| formula | symmetry | case | theory | remark | result | experimental value |
|---|---|---|---|---|---|---|
| triclinic Li2C2O2N8·4H2O | P-1 | - | r²SCAN+rVV10 | - | energy above hull 313 meV/atom; cohesive energy 4.17 eV/atom; density 1.85 g/cm³ | - |
| Sc2O2S | P63/mmc | - | GW (G0W0@r²SCAN) | - | calculated least direct gap 4.33 eV; quasiparticle weight at valence top 0.78; quasiparticle weight at conduction bottom 0.78 | - |
| orthorhombic Er2S3 | Pnma | at T = 600 K | DFT (r2SCAN) | - | frequency below which heat is carried (50%) 51 cm-1; frequency below which heat is carried (90%) 119 cm-1 | - |
| Ag2FeSiS4 | Pc | (010) surface, ending in S over AgFeS, from the bulk band edges | hybrid DFT (HSE06) | - | surface ionization energy 6.66 eV | - |
| monoclinic UHfSe4 | C2/m | - | r²SCAN+rVV10 | - | volume 27.9 Å³/atom | - |
| monoclinic MnZrSe3 | C2/m | - | DFT (r2SCAN) | - | electrons per atom (filled shells, Mn 3d) 5.3; band centre from the valence band top (filled shells, Mn 3d) -3.17 eV; electrons per atom (filled shells, Zr 4d) 2.6; electrons per atom (filled shells, Se 4p) 4.7; band centre from the valence band top (filled shells, Se 4p) -2.85 eV | - |
| NaBa3CaB3N6 | R-3m | - | hybrid DFT (HSE06) | - | net moment 0.00 μB/atom | - |
| GaAl3N4 | P3m1 | +1.5% uniaxial strain along [0001], other dimensions held | DFT (LDA) | - | calculated smallest direct gap 3.242 eV | Al0.75Ga0.25N (alloy, wurtzite, P63mc): band gap 5.25 eV (film, 300 K, deep-UV photoluminescence) |
| Mo | Im-3m | dilute Ru solute | DFT (r2SCAN) | it replaces Mo | heat of solution from its element 0.65 eV; heat of solution at saturation 0.72 eV; change of volume -1.9 Å³ per solute atom; strongest binding with a neighbouring vacancy 0.42 eV | - |
| hexagonal BaAu2 | P6/mmm | - | HSE06 + SOC | - | undoped conductivity over relaxation time (300 K) 380 ×10¹⁸ per Ω m s; undoped conductivity over relaxation time (600 K) 380 ×10¹⁸ per Ω m s; undoped conductivity over relaxation time (900 K) 380 ×10¹⁸ per Ω m s | - |
| Ta5Rh4Pd | P4/mmm | - | DFT (r2SCAN) | - | permittivity at 633 nm (ε1) 2.5; permittivity at 633 nm (ε2) 24 | - |
| orthorhombic Rb3Ti2Cl9 | Cmc2_1 | (021) facet, Rb-terminated, with Cl beneath, from the bulk band edges | r²SCAN+U+rVV10 | - | surface ionization energy 5.14 eV | - |
| Hf3NiIr2ZnGa2 | Amm2 | - | DFT (r2SCAN) | - | shear modulus 70.7 GPa; Young's modulus 187 GPa; Poisson ratio 0.32; density 13.5 g/cm³; hydrostatic bulk modulus 173 GPa; universal anisotropy index 1.4 | - |
| LiPF6 | R-3 | electrons | HSE06 + SOC | - | highest power factor over relaxation time (300 K) 3.6 ×10¹⁰ W/(m K² s); highest power factor over relaxation time (600 K) 9.9 ×10¹⁰ W/(m K² s); highest power factor over relaxation time (900 K) 18 ×10¹⁰ W/(m K² s) | - |
| monoclinic CdZn4SeTe4 | Cm | +2.4% shear deformation between [0001] and [1-100] | optB88-vdW | - | calculated smallest direct gap 0.274 eV | - |
| CsInSnBr4 | I4mm | 119Sn Mössbauer spectrum | r²SCAN+rVV10 | - | isomer shift against CaSnO3 or SnO2 (Sn) 3.95 mm/s; quadrupole splitting (Sn) 0.17 mm/s; field gradient Vzz (Sn) -2.01 ×10²¹ V/m²; field gradient's asymmetry (Sn) 0.00 | - |